Computed values

Q: What does HSE give for B2 lead telluride?
A: The calculated band gap is 0.0 eV.
As measured, PbTe (rock salt, Fm-3m) has a band gap of 0.19 eV (4 K, earlier experiment).

Q: What does r²SCAN give for perovskite PbRuO3 (space group Pnma)?
A: The density of electronic states at εF is 0.27 per eV per atom.

Q: What does r2SCAN+rVV10 give for orthorhombic dicobalt silicide (100) on a cubic tin telluride (100) substrate?
A: The shortest distance across the interface is 2.45 angstrom and the dipole-induced potential shift at the interface is -0.26 eV.

Task: estimate the r²SCAN result for Pd6AlSn (space group P4/mmm, tetragonal).
Answer: interband contribution to ε2 at 0.5 eV 55, interband contribution to ε2 at 0.75 eV 31, interband contribution to ε2 at 1 eV 25, interband contribution to ε2 at 1.25 eV 32, interband contribution to ε2 at 1.5 eV 38 and interband contribution to ε2 at 2 eV 33

Q: What does HSE give for Sc3BiSeTe5 (space group Cm, monoclinic) (biaxial ε∥ = -2%, (100) plane)?
A: The calculated minimum vertical band gap is 1.254 eV.

Task: estimate the r2SCAN+rVV10 result for Ag2CdSiSe3S (space group Cm, monoclinic).
Answer: vibrational Helmholtz energy A_vib at 50 K 29 meV per atom, vibrational Helmholtz energy A_vib at 100 K 21 meV per atom, vibrational Helmholtz energy A_vib at 200 K -5 meV per atom, vibrational Helmholtz energy A_vib at 298 K -41 meV per atom, vibrational Helmholtz energy A_vib at 600 K -197 meV per atom and vibrational Helmholtz energy A_vib at 1000 K -461 meV per atom

Q: What does AM05 give for MgZrSc5Sn (space group Amm2, orthorhombic) (remark: doubtful: it includes the strain energy of another functional's geometry)?
A: The ΔEf is -0.2 eV/atom.

Task: estimate the r2SCAN+rVV10 result for KCmS2 (space group R-3m, rhombohedral).
Answer: electron effective mass in the ab plane 0.62 mₑ and electron mass parallel to the c-axis 0.81 mₑ